Computed values

Q: What does r²SCAN give for Aurivillius-phase SrBi2Ta2O9 (Cmc21) (remark: signs depend on the cell's orientation)?
A: The optical-phonon contribution to the Pockels tensor element r33 is 16.5 pm/V, the optical-phonon contribution to the Pockels tensor element r23 is 13.0 pm/V, the optical-phonon contribution to the Pockels tensor element r42 is 11.7 pm/V, the optical-phonon contribution to the Pockels tensor element r13 is 2.48 pm/V and the optical-phonon contribution to the Pockels tensor element r51 is -0.81 pm/V.

Q: What does SevenNet-l3i5+D3(BJ) (machine-learned potential) give for Au2MgF8 (C2/m)?
A: The V/N is 14 Å³/atom.
In the lab, Au2MgF8 (P21/c) shows a volume of 14.02 Å³/atom (diffraction).

Task: estimate the HSE06+SOC result for electrons in ZnC4O4·2H2O (C2/c) (remark: The electrons are so heavy that they may hop rather than move in bands, which the calculation assumes).
Answer: peak relaxation-time-normalized power factor at 300 K 11 ×10¹⁰ W/(m K² s), peak relaxation-time-normalized power factor at 600 K 12 ×10¹⁰ W/(m K² s) and peak relaxation-time-normalized power factor at 900 K 11 ×10¹⁰ W/(m K² s)

Task: estimate the r²SCAN result for NbTaSi (Pnma).
Answer: bulk modulus B0 210 GPa

Q: What does r²SCAN give for AuMg3N (Pm-3m)?
A: The reflection dip wavelength λ_dip is 440 nm and the reflectance at the dip is 25 %.

Q: What does PBEsol+DMFT give for a (110)-oriented Mo2Hf2C3 surface (C2/m) (9.0 Å thick film)?
A: The largest persistent d-electron local moment in the paramagnet is 0.195 μB, the largest equal-time local magnetic moment of any d shell is 1.753 μB and the mass enhancement m*/m is 1.089.

Q: What does r²SCAN give for HoMoO4F (P21/c)?
A: The maximum polar-mode LO frequency ωLO is 996 cm-1.

Task: estimate the r²SCAN result for La5Si3 (P6_3/mcm).
Answer: volume dependence of the magnetic moment, ∂ln m/∂ln V 0.76 and bulk modulus under hydrostatic loading 51.9 GPa

Q: What does GGA-PBEsol give for Sn8Eu3Ca (P-3m1)?
A: The formation enthalpy is -0.5 eV/atom.

Task: estimate the r²SCAN result for Cr2AgF7 (Imma).
Answer: V/N 14 Å³/atom

Q: What does r²SCAN give for a (010)-oriented CuPdCa3 surface (P2_1/m) (8.3 Å thick film)?
A: The average nearest-neighbor distance ⟨dNN⟩ is 2.796 Å, the vertical distance between the film's topmost and bottommost nuclei is 7.097 Å and the shortest interatomic distance is 2.314 Å.

Q: What does r²SCAN give for Tc2LiNa3O6 (C2/m)?
A: The absolute value of the nuclear quadrupole coupling constant of technetium is 5.97 MHz and the highest Tc NQR frequency is 0.995 MHz.

Task: estimate the r²SCAN result for Ga6Zn6Ca (Immm).
Answer: unscreened plasma energy of the conduction electrons 6.28 eV, minimum unscreened ħω_p over polarizations 5.94 eV, energy of the lowest plasmon mode 13.21 eV, localized surface plasmon resonance quality factor −ε1/ε2 at 633 nm 0.96, percentage of solar radiation absorbed by an opaque slab 19 % and daylight transmittance of a 10 nm film 10 %

Q: What does r²SCAN give for MgTi4Se8 (C2/m)?
A: The calculated electronic band gap is 0.0 eV.

Q: What does r²SCAN give for RbNaO4 (P-1)?
A: The me* is 5.10 m_e.

Task: estimate the HSE result for CuTa (Pmmn).
Answer: calculated electronic band gap 0.0 eV

Q: What does r²SCAN give for Sn4Au2Cu (C2/m)?
A: The modulus of rigidity (G) is 27.9 GPa, the elastic modulus (E) is 74.2 GPa, the Poisson's ratio ν is 0.33, the density is 9.82 g/cm³, the bulk modulus under hydrostatic loading is 73.6 GPa and the A^U is 1.6.

Q: What does r²SCAN give for CuKC2 (P4/mmm)?
A: The lowest optical phonon frequency at Γ (imaginary shown as negative) is 64.20 cm-1.

Q: What does LDA give for Sc2TiNb3Mo3Ga3 (Cmm2) (remark: doubtful: it includes the strain energy of another functional's geometry)?
A: The formation enthalpy is -0.3 eV/atom.

Task: estimate the r2SCAN+SOC result for Ca4SbAsO (I4mm).
Answer: S_undoped(900 K) with DOS scattering -529 uV/K

Q: What does r2SCAN+rVV10 give for C24H22O4 (P-1)?
A: The energy above the ground-state hull is 185 meV per atom, the E_coh per atom is 5.12 eV/atom and the density is 1.43 g/cm³.

Task: estimate the r2SCAN+rVV10 result for PtSmGeBr7 (C2/m).
Answer: V/N 30 Å³/atom

Q: What does r²SCAN give for ZrZnSi (Pnma)?
A: The interband contribution to ε2 at 3 eV is 17 and the interband contribution to ε2 at 5 eV is 13.

Task: estimate the r²SCAN result for CaGe(PO4)2 (C2/c).
Answer: pressure coefficient of the band gap dE_g/dP 59.0 meV/GPa, calculated slope of Eg versus the natural logarithm of volume -4.85 eV and bulk modulus under hydrostatic loading 82.2 GPa